Calculations on Eu3Ir4Ge4 (space group I-43m, no. 217) with r2SCAN yield a density of 11.24 g/cm³, an energy above competing phases of -7 meV/atom, a cohesive energy of 5.36 eV/atom and a states at Fermi level of 0.76 per eV per atom.

As measured, CdTe (F-43m) has a volume of 34.01 Å³/atom (diffraction). Calculations on rock-salt CdTe (space group Fm-3m) with r2SCAN yield a volume of 28 Å³/atom.

With r2SCAN, we obtain for TiW3 (space group P4/mmm, no. 123) a resistivity from phonons at 300 K (in the basal plane) of 6.960 μΩ cm, a resistivity from phonons at 300 K (along c) of 8.195 μΩ cm, an electron-phonon coupling constant λ of 0.319 and an electrons' mean free path at 300 K of 10.87 nm.

Experiment gives MoS2 (molybdenite, P63/mmc) a density of 4.9 g/cm³. Calculations on MoS2 (molybdenum disulfide) (space group C2/m, no. 12) with vdW-DF-cx yield a density of 5.08 g/cm³, an energy above competing phases of 182 meV/atom and a states at Fermi level of 0.34 per eV per atom.

With PBE, we obtain for Ba4Fe3ZrO12 (space group Im-3) a magnetic moment of 0.6 μB/atom.

With PBEsol, we obtain for WGeSi (space group C2/m, no. 12) a density of states within about 0.4 eV of the Fermi level of 0.200 states/eV per atom.

With PBEsol, we obtain for NiBi (nickel bismuthide) (space group P63/mmc, no. 194) (same cell size and shape as NiSb) a magnetic moment of 0.0 μB/atom.

With r2SCAN+rVV10, we obtain for KMn2AuP2 (space group I4mm) a hole mass in the heaviest direction of 1.17 mₑ, a holes' distance to the next band at their edge of 0.08 eV, an electrons' least distance to the next band, among the states near their edge of 1.17 eV and a holes' least distance to the next band, among the states near their edge of 0.01 eV.

Calculations on CaMnNH (space group R-3m, no. 166) with r2SCAN+rVV10 yield a density of 3.66 g/cm³, an energy above competing phases of 70 meV/atom and a cohesive energy of 3.92 eV/atom.

Measurements on NaF (Fm-3m) at ambient pressure find a = 4.62 Å (298 K, x-ray diffraction). Measurements on NaF (villiaumite, cubic, Fm-3m) at ambient pressure find a density of 2.79 g/cm³. With PBEsol, we obtain for rock-salt sodium fluoride (space group Fm-3m, no. 225) (under 4.5 GPa) a lattice constant a of 4.519 Å, a density of 3.022 g/cm³, a mean distance to the nearest neighbour of 2.260 Å, a shortest distance from Na to its first shell of neighbours of 2.260 Å, a longest distance from Na to its first shell of neighbours of 2.260 Å and a change in volume of -7.166 %.

Calculations on La2NiRhO6 (space group P21/m, no. 11) with r2SCAN+U yield a magnetic moment of 0.0 μB/atom.

Calculations on VPS3 (vanadium phosphorus trisulfide) (space group R-3, no. 148) (double counting: following, kelvin: 600) with PBEsol+DMFT at 600 K yield a magnetic ions' share of the states at the poorer edge of the gap by DMFT, taken as 0 if there is no gap or a wide band sets it of 57 %.

With PBEsol, we obtain for BaAcTe2 (space group P63/mmc) (wavelength: 633, thickness: 200) a least plasma energy over polarisations of 3.07 eV, a reflectance at 633 nm of 13 %, a plasmonic quality −ε1/ε2 at 633 nm of 0.00, a lightness L* of 50, a redness a* of -3 and a yellowness b* of -16.

With PBE+D3(BJ), we obtain for a sheet of MgCaCl4 (space group P2/m, no. 10) (2-layer) a surface ionization energy of 8.1 eV.

Calculations on Sr2SnSe4 (space group Ama2, no. 40) (temperature: 300) with r2SCAN+rVV10 yield a share of the heat-carrying phonons' scattering that is by four-phonon collisions at 300 K by the Boltzmann equation in r2SCAN of 17 % and a free path beyond which half of the heat is carried at 300 K by the Boltzmann equation in r2SCAN of 7.1 nm.

Calculations on YMnAsO (space group P4/nmm, no. 129) with r2SCAN yield a lead of parallel spins with both orders on one structure of -513.1 meV per magnetic atom, a change of the lead of parallel spins for each 1% more volume of 3.50 meV per magnetic atom and a size of the moments with parallel spins over that in the opposed order of 1.00.

Calculations on Sc2InC MAX phase with r2SCAN yield a share of sunlight that a flat surface absorbs of 48 %, a plasmonic quality −ε1/ε2 at 800 nm of 0.00, a reflectance at 800 nm of 50 %, a transmittance of daylight through a film 10 nm thick of 38 %, a contrast of the reflectance between polarisations at 800 nm of 21 points and a ratio of the second-greatest to the greatest of the three principal plasma energies of 1.

With r2SCAN+rVV10, we obtain for Zr2TeBr6 (space group C2/m, no. 12) (remark: the crystal is unstable) an energy to give off solid Br of 1.42 eV per atom.

When Li2AgGe (R-3m) is measured, the volume is 15.20 Å³/atom (150 K, diffraction). Calculations on Li2AgGe (space group F-43m, no. 216) with PBEsol yield a volume of 15 Å³/atom.

With PBEsol+D3, we obtain for CdHgTe2 (space group Pmn21) a lowest optical phonon at the zone centre (negative if imaginary) of 20.09 cm⁻¹.

Calculations on the (0001) facet of YScGeI (space group P3m1, no. 156) with r2SCAN yield a surface energy of 0.3 J/m2.

Calculations on Ti6AuIn (space group Fm-3m) with r2SCAN yield a volume of 18 Å³/atom.

Calculations on KNa2BP2 (space group I4/mmm, no. 139) with a fit to the RPA's screening (on r2SCAN's bands) yield an inverse range of the screening of 1.09 Å⁻¹.

Calculations on HfMnAs2 (space group P3m1, no. 156) with r2SCAN yield a volume of 22 Å³/atom.